Simulation summary

We ran DFT-r2SCAN on Co2GaAs [P21] and found that its mean atomic volume is 12.6 Å^3/atom.
We ran DFT-PBEsol on D022 trinickel aluminide and found that its mean atomic volume is 10.9 Å^3/atom.
When BaIrRhO6 [P312, trigonal] (at 8 GPa) is calculated with optPBE-vdW, the mean atomic volume is 13.9 Å^3/atom.
We ran PET-OMAD-S (machine-learned potential) on Pb2MgSnTe4 [R3m, rhombohedral] and found that its mean atomic volume is 30.9 Å^3/atom.
When Cs4BeSb2 [R-3m, rhombohedral] is calculated with DFT (LDA), the mean atomic volume is 45.2 Å^3/atom.
When CoNi2Ga3 [P4/mmm, tetragonal] is calculated with DFT-r2SCAN, the mean atomic volume is 11.9 Å^3/atom.
When B2SeS [P2/m, monoclinic] is calculated with DFT-HSE06, the mean atomic volume is 17.9 Å^3/atom.
When MoRh3Al2 [P4/mmm, tetragonal] is calculated with HSE12s, the mean atomic volume is 13.3 Å^3/atom.
We ran HSE06+D3(BJ) on C6H10Te6 [C2, monoclinic] (at 6 GPa) and found that its mean atomic volume is 12.3 Å^3/atom.
When stannous sulfide (SnS) [P21/m, monoclinic] is calculated with rev-vdW-DF2, the mean atomic volume is 24.3 Å^3/atom. Measurements on SnS (Pnma) find a volume of 24.54 Å³/atom (diffraction).
We ran rigid-ion Morse (force field) on Ge3SiO8 [Pmmm, orthorhombic] and found that its mean atomic volume is 9.1 Å^3/atom.
We ran DFT-r2SCAN on Ba2Pt3CuSn4 [P-4m2, tetragonal] and found that its mean atomic volume is 24.1 Å^3/atom.
When BaAgBi [P-6m2, hexagonal] is calculated with DFT-PBEsol, the mean atomic volume is 32.4 Å^3/atom. Measurements on BaAgBi (P63/mmc) find a volume of 32.39 Å³/atom (diffraction).
When Gd3OsO7 [Amm2, orthorhombic] is calculated with DFT-r2SCAN, the mean atomic volume is 13.3 Å^3/atom. In the lab, Gd3OsO7 (Cmcm) shows a volume of 13.33 Å³/atom (diffraction).
We ran DFT-r2SCAN on Ag2S [P212121] and found that its mean atomic volume is 18.3 Å^3/atom. Experiment gives Ag2S (P21/c) a volume of 17.97 Å³/atom (diffraction).
We ran vdW-DF-cx on hexagonal magnesium diboride and found that its mean atomic volume is 9.6 Å^3/atom. When it is measured, the volume is 9.68 Å³/atom (diffraction).
When V6CrMn [Cmmm, orthorhombic] (at 5 GPa) is calculated with DFT-PBEsol, the mean atomic volume is 12.1 Å^3/atom.
We ran DFT-PBEsol on La3Fe2RuCo6 [C2/m, monoclinic] (remark: doubtful: it relaxed to a cell whose proportions differ from the given one's by over 8%) and found that its mean atomic volume is 17.3 Å^3/atom.
When Cs2Sb2STe3 [P1] is calculated with DFT-r2SCAN, the mean atomic volume is 45.2 Å^3/atom.
When Ti3Ru3C2N4 [P3m1] is calculated with r²SCAN+SOC, the mean atomic volume is 10.1 Å^3/atom.
When Ba3CaGeN4 [P21/c, monoclinic] is calculated with DFT-r2SCAN, the mean atomic volume is 19.9 Å^3/atom.
We ran r²SCAN+U on V3O4F2 [C2/m, monoclinic] and found that its mean atomic volume is 10.7 Å^3/atom.
We ran TM on Y2ScInN4 [Cmmm] (-2.4% biaxial strain in the (001) plane) and found that its mean atomic volume is 13.0 Å^3/atom.
We ran r²SCAN+rVV10 on SnSi9 [I-4, tetragonal] and found that its mean atomic volume is 21.2 Å^3/atom.